Computed values

Crystal & Space group & Functional & Remark & Result & lab value \\
\hline
lithium chromium fluoride Li$_{3}$CrF$_{6}$ & P2$_{1}$/c, monoclinic & r2SCAN+rVV10 & the magnetic order is undecided & largest atomic moment 2.38 μB; magnetisation 0.37 T; lead of parallel spins over the best other order 0.0 meV per magnetic atom & - \\
BaS & P63/mmc & r2SCAN+rVV10 & - & density 4.38 g/cm³; cohesive energy 5.04 eV/atom & BaS (Fm-3m): density 4.25 g/cm³, cohesive energy 226 kcal/mol (298 K) \\
Mn$_{2}$O(AsO$_{4}$) & C2/c, monoclinic & r2SCAN+U & - & spin polarisation of a current along its best direction 0.0 %; largest altermagnetic splitting 0.00 eV; mean altermagnetic splitting 0.000 eV; lead of the best altermagnetic order over the best other -0.1 meV per magnetic atom & - \\
Sc(CN2)F & C2/m & hybrid DFT (HSE06) & - & electronic permittivity 3.18; lowest optical vibration at Γ 98 cm⁻¹; highest vibration at Γ, with the longitudinal shift 2295 cm⁻¹ & - \\
BN & F$\bar{4}$3m, cubic & PET-OMAD-S (machine-learned potential) & - & Vickers hardness (empirical estimate) 50.93 GPa; longitudinal speed of sound in a polycrystal 15.20 km/s; transverse speed of sound in a polycrystal 9.789 km/s; elastic Debye temperature 1775 K & Vickers hardness 47 GPa (cubic), longitudinal speed of sound 16420 m/s (zincblende, orientational average, from measured elastic moduli), transverse speed of sound 11200 m/s (zinc blende, orientational average, inelastic X-ray scattering), Debye temperature 1700 K (zincblende, derived from infrared spectrum, infrared spectroscopy) \\
BaBe$_{2}$(BO$_{3}$)$_{2}$ & Fddd, orthorhombic & DFT (r2SCAN) & - & volume 10.9 Å³ per atom & volume 10.89 Å³/atom (diffraction) \\
lithium manganese chromium oxide LiMn$_{3}$CrO$_{8}$ & R3m, rhombohedral & PBEsol+DMFT at 600 K, paramagnetic & - & largest instantaneous local moment along one axis by DMFT 3.15 μB; paramagnet's largest lasting local moment along one axis by DMFT 3.0 μB; gap of the paramagnet by DMFT 2.2 eV & - \\
VAs & P63/mmc & DFT (r2SCAN) & - & resistivity from phonons at 300 K (in the basal plane) 45.26 μΩ cm; resistivity from phonons at 300 K (along c) 29.93 μΩ cm; electron-phonon coupling constant λ 0.258; electrons' mean free path at 300 K 4.642 nm & VAs (Pnma): resistivity 473 μΩ cm (powder, 300 K, four-lead) \\
rubidium iridium arsenide RbIr$_{2}$As$_{2}$ & I4/mmm, tetragonal & isotropic Eliashberg theory in r2SCAN & - & superconducting temperature by isotropic Eliashberg theory in r2SCAN 0.0 K & - \\
silver gold fluoride AgAuF$_{2}$ & I$\bar{4}$2d, tetragonal & DFT (r2SCAN) & - & volume 14.8 Å³ per atom & - \\
sodium indium sulfide Na$_{5}$InS$_{4}$ & P2$_{1}$/m, monoclinic & DFT (r2SCAN) & - & density 2.56 g/cm³; energy above competing phases -15 meV/atom; cohesive energy 3.19 eV/atom & - \\
lithium magnesium zinc nitride Li$_{5}$MgZnN$_{3}$ & R3m, rhombohedral & DFT (r2SCAN) & - & volume 9.3 Å³ per atom & - \\
wurtzite CdTe & - & DFT (PBE) & - & calculated band gap 0.62 eV & CdTe (P63mc): band gap 1.47 eV (film, UV-Vis absorption) \\
Li$_{5}$VO$_{2}$F$_{4}$ & P$\bar{3}$m1, trigonal & r2SCAN+U & - & density 3.21 g/cm³; energy above competing phases 4 meV/atom & - \\
CdBeSeTe & P3m1, trigonal & DFT (LDA) & - & volume 24.1 Å³ per atom & - \\
ReMoSSe$_{3}$ & P3m1, trigonal & LDA (VWN) & - & density of states within about 0.2 eV of the Fermi level 0.614 states/eV per atom & - \\